KPrS2 (0001) on a hexagonal molybdenum disulfide (0001) substrate
functional: r2SCAN+rVV10
work of separation: 0.253 J/m²
shortest distance across: 3.23 Å
interface dipole: -2.02 eV

hexagonal Ca3GaN3 (No. 176)
functional: r2SCAN meta-GGA
electron Frohlich coupling: 0.781
electron polaron binding: 48 meV
electron polaron mass: 0.30 m_e
mean longitudinal polar phonon: 61 meV

chromium dioxide (100) on an α-W (100) substrate
functional: r2SCAN+rVV10
work of separation: 4.17 J/m²
shortest distance across: 1.86 Å
contact potential: 1.93 eV

tetragonal TiNbSn4 (No. 140)
functional: r2SCAN meta-GGA
formation energy: -0.14 eV/atom

orthorhombic ScZr2 (No. 63)
functional: r2SCAN meta-GGA
superconducting gap: 0.073 meV
London penetration depth: 76 nm
coherence length: 660 nm
Sommerfeld coefficient with phonon enhancement: 8.1 mJ/(K² mol of formula units)
states of both spins at Fermi level: 0.80 per eV per atom
plasma energy: 3.1 eV

In3AlF6 (Fmmm)
functional: HSE06+SOC
undoped Seebeck coefficient (a, 900 K): -368 μV/K
undoped Seebeck coefficient (b, 900 K): 430 μV/K
undoped Seebeck coefficient (c, 900 K): -851 μV/K

tetragonal Be2SnGeAs4 (No. 82)
functional: r2SCAN meta-GGA
lowest optical phonon at the zone centre (negative if imaginary): 92.61 cm⁻¹

monoclinic ZrO2 (P21/c), +4.5% shear strain between [100] and [010]
functional: HSE06 hybrid DFT
computed band gap: 5.30 eV
experiment: unstrained ZrO2 (P21/c): band gap = 5.5 eV

orthorhombic KGdCdTe3 (No. 63)
functional: r2SCAN+rVV10
band centre from the valence band top (filled shells, Cd 4d): -8.52 eV
electrons per atom (filled shells, Te 5s): 1.8
band centre from the valence band top (filled shells, Te 5s): -10.41 eV
electrons per atom (filled shells, Te 5p): 4.8
band centre from the valence band top (filled shells, Te 5p): -1.77 eV

weberite-type Ba2U2O7
functional: r2SCAN+U shifted to the HSE06 gap
refractive index at 589 nm (along a): 2.01
refractive index at 589 nm (along b): 2.02
refractive index at 589 nm (along c): 2.04

ScPSe2S2 (P-1)
functional: r2SCAN+rVV10
remark: without LO-TO splitting
highest zone-center phonon frequency: 541 cm-1

Gd2S3-type yttrium sesquioxide (No. 62), Li interstitial defect (Li_i), at the chemical potential limit most favorable to the defect
functional: r2SCAN with HSE06 band edges
formation energy with Fermi level in mid gap: -1.27 eV